Gd2 Mn2 O7 (#12) (uniaxial strain ε = -1.2% along [100]) was studied in PBEsol+DMFT, where its largest long-lived d-shell local moment in the paramagnetic state equals 2.809 Bohr magnetons and its highest instantaneous on-site magnetic moment of the d electrons equals 3.094 Bohr magnetons.
Within r2SCAN meta-GGA, Ge1 Hg2 P4 Pb1 (#82) is found to have a lowest optical-branch frequency at the BZ center (negative for an imaginary mode) of 34.67 cm⁻¹.
Within r2SCAN meta-GGA, spinel nickel cobalt sulphide is found to have an average Bader charge of Ni of 0.55 e, an average Bader charge of Co of 0.76 e and an average Bader charge of S of -0.52 e.
Mo6 Nd1 Te8 (#148) was studied in r2SCAN+rVV10, where its cell volume per atom equals 24.8 A^3/atom.
As1 Be1 Na1 O4 (#82) was studied in r2SCAN meta-GGA, where its mean Na Bader volume equals 8.6 Å³, its mean Be Bader volume equals 1.4 Å³, its mean As Bader volume equals 7.6 Å³ and its mean O Bader volume equals 16.6 Å³.
Within r2SCAN meta-GGA, Y7Pd2Pt2 (Imm2) is found to have an Y 4d partial density of states at the Fermi level per eV per Y atom of 1.06, a Pd 4d partial density of states at the Fermi level per eV per Pd atom of 0.13 and a Pt 5d partial density of states at the Fermi level per eV per Pt atom of 0.19.
Neutral V(Co) in Co4 Mn1 Y1 (#216) (24-atom simulation cell) was studied in r2SCAN meta-GGA, where its density of electronic states g(E) within roughly 0.4 eV on either side of the Fermi level equals 0.751 states/eV per atom, its spin polarization near the Fermi level equals -59.61 % and its largest local spin magnetic moment μ_spin equals 3.970 Bohr magnetons.
Within r2SCAN meta-GGA, Ag6 Ga1 Sb1 (#123) is found to have a bulk resistivity times mean free path along the axis where the product is largest of 18.0 ×10⁻¹⁶ Ω m².
Within r2SCAN+rVV10, Fm-3m Al(111) on Pca21 HfO2(210) (remark: this method failed a lab check: work of separation) is found to have a work of separation of 1.21 J m⁻².
Within r2SCAN meta-GGA, Al1 Gd3 Ni1 S7 (#173) is found to have a VB1–VB2 splitting in the spin channel of the VBM of 0.00 eV.
Ga2 S1 Te2 (1 0 0) (#44) (6.2 Å thick) was studied in DFT-LDA, where its calculated E_gap equals 1.39 eV.
Within r2SCAN+U, Ca1 Np4 O12 (#12) is found to have a shortest Np–O bond length of 1.92 Å and a shortest Ca–O bond length of 2.41 Å.
Cd2SnS4 (I-4) was studied in HSE06 hybrid DFT, where its calculated lowest direct bandgap equals 2.40 eV, its calculated band gap including spin-orbit coupling equals 2.37 eV and its calculated minimum direct band gap with spin-orbit coupling equals 2.37 eV.
Within r2SCAN meta-GGA, the 119Sn Mössbauer spectrum of Ag5In2Sn (I4/mmm) is found to have a δ(Sn) relative to CaSnO₃ or SnO₂ of 2.34 mm/s, a QS(Sn) of 0.65 mm/s, an EFG tensor eigenvalue Vzz for Sn of -7.85 ×10²¹ V/m² and an EFG asymmetry parameter η at the Sn site of 0.00.
Within r2SCAN meta-GGA, NpB4 (P4/mbm) is found to have a Np 6d partial density of states at the Fermi level per eV per Np atom of 0.18, a Np 5f partial density of states at the Fermi level per eV per Np atom of 0.58 and a B 2p partial density of states at the Fermi level per eV per B atom of 0.062.
Co1 Ir1 Nb1 Ru1 (#47) was studied in r2SCAN meta-GGA, where its cell volume per atom equals 13.8 A^3/atom.
a film of Ta₂Se on Si (100) was studied in r2SCAN meta-GGA, where its interface energy per unit area equals 1.09 J m⁻².
La2Ir4ZnSb3 (P-4m2) was studied in r2SCAN meta-GGA, where its absorptive part of the interband relative permittivity at 0.5 eV equals 35, its absorptive part of the interband relative permittivity at 0.75 eV equals 31, its absorptive part of the interband relative permittivity at 1 eV equals 24, its absorptive part of the interband relative permittivity at 1.25 eV equals 23, its absorptive part of the interband relative permittivity at 1.5 eV equals 21 and its absorptive part of the interband relative permittivity at 2 eV equals 16.
C5 Mo1 Ti4 (#87) (spin-orbit: if heavy) was studied in isotropic Eliashberg theory in r2SCAN, where its superconducting critical temperature Tc (isotropic Migdal–Eliashberg, r2SCAN, with any spin–orbit coupling correction) equals 5.8 K.
MgV4Rh5 (P4/mmm) was studied in r2SCAN meta-GGA, where its maximum integrated spin magnetization within an atomic sphere equals 1.02 Bohr magnetons.
Within r2SCAN meta-GGA, the (110) surface of Cu6ZnFe2Sn3S12 (I-4) (remark: may be polar) is found to have a surface energy σ of 0.49 J m⁻².
Cu1 Hf4 Pd1 (#123) was studied in r2SCAN meta-GGA, where its cell volume per atom equals 18.9 A^3/atom.
As3 C1 Zr5 (#193) was studied in r2SCAN meta-GGA, where its electron occupation of the 4p subshell per arsenic atom equals 3.7 and its occupied As 4p band center relative to the Fermi level equals -4.29 eV.
Within r2SCAN+U, Cu1 K1 O1 (#139) is found to have a calculated lowest direct bandgap of 2.07 eV.
Within DFT (PBEsol), GeB2Se4 (I422) is found to have a density ρ of 5.102 g/cm³, an average nearest-neighbour interatomic distance of 2.194 Å, a unit-cell parameter a of 7.010 Å, a c lattice constant of 5.433 Å and an average distance from the Ge site to its 8 nearest neighbors of 2.973 Å.
A two-dimensional crystal of germanium monophosphide (GeP) (#160) (4 layers thick) was studied in r2SCAN+D3(BJ), where its calculated direct band gap equals 1.631 eV. In the lab, bulk GeP (C2/m) shows a band gap of 0.9 eV.
Within r2SCAN+rVV10, Bi4 La5 Sb1 (#87) is found to have a small-sphere absorption in water over the 400–700 nm range of 11 μm²/μm³ and a small-sphere absorption in water over the 700–1350 nm range of 4.7 μm²/μm³.
Ac1 Cs3 Sm2 Te6 (#12) was studied in r2SCAN+rVV10 shifted to the HSE06 gap, where its long-wavelength limit of the optical refractive index n∞ equals 2.42, its optical permittivity ε_opt equals 5.84, its n(589 nm) equals 2.69, its birefringence in the long-wavelength limit equals 0.108, its 589 nm birefringence equals 0.197 and its optical absorption edge at 1 μm⁻¹ (direct transitions only) equals 2.69 eV.
Within r2SCAN+rVV10, Cl3 Cs1 Mo1 O2 (#74) is found to have a shortest Mo–O bond length of 1.69 Å, a shortest Mo–Cl bond length of 2.37 Å and a shortest Cs–O bond length of 3.13 Å.
Within r2SCAN shifted to the HSE06 gap, NaCl-type lithium bromide is found to have a long-wavelength limit of the optical refractive index n∞ of 1.82, an optical permittivity ε_opt of 3.32, a n(589 nm) of 1.85, an Abbe number (νd) of 38, an optical absorption edge at 1 μm⁻¹ (direct transitions only) of 6.22 eV and a calculated blueshift of the absorption onset from the bandgap of 0.01 eV. Experiment gives it a refractive index of 1.784 (NaCl type, at 589 nm, 291 K) and an electronic permittivity of 3.17.
Within r2SCAN+rVV10, Fr2 I4 Yb1 (#139) is found to have an electron DOS mass mde of 0.34 m₀, a Nc at room temperature of 5e+18 cm⁻³, a gap to the next-higher conduction band of 0.03 eV, a hole DOS effective mass of 35 m₀, a valence-band effective DOS at room temperature of 5.2e+21 cm⁻³ and a VB1–VB2 splitting of 0.00 eV.
a-(HfO₂)₀.₉₀₁(Nb₂O₅)₀.₀₉₉ was studied in r2SCAN meta-GGA (remark: a learned potential made the glass), where its static relative permittivity εr equals 19.812.